Calculated properties

1. SrMnRhO6 [P312]: DFT (r2SCAN) mean atomic volume 13 A^3/atom
2. PdRuF6 [P312]: DFT (r2SCAN) mean atomic volume 13 A^3/atom
3. B2 PdIn, -3% biaxial strain in the (111) plane: vdW-DF-cx mean atomic volume 17 A^3/atom
4. ordered Sn0.5Ge0.5 [Cm]: DFT (PBEsol) mean atomic volume 29 A^3/atom
5. ZrZn4 [Fm-3m]: DFT (r2SCAN) mean atomic volume 16 A^3/atom
6. K3Pb2PaTe6 [C2/m]: r²SCAN+rVV10 mean atomic volume 37 A^3/atom
7. ordered Ge0.25Si0.75 [P-6m2]: DFT (r2SCAN) mean atomic volume 21 A^3/atom
8. TiTaW4 [Cmmm]: LAK mean atomic volume 17 A^3/atom
9. BeNa2GeS4 [I-4]: DFT (PBEsol) mean atomic volume 20 A^3/atom
10. Pb3Si2C3 [Fmm2]: DFT (PBEsol) mean atomic volume 19 A^3/atom
11. ordered Hf0.25Ti0.75N [Pmmm]: DFT (r2SCAN) mean atomic volume 10 A^3/atom
12. IrO2 (iridium oxide) [P4_2/mnm], -1% uniaxial strain along [110]: DFT (PBEsol) mean atomic volume 10 A^3/atom [experimental value: unstrained IrO2 (P42/mnm): volume = 10.68 Å³/atom (diffraction)]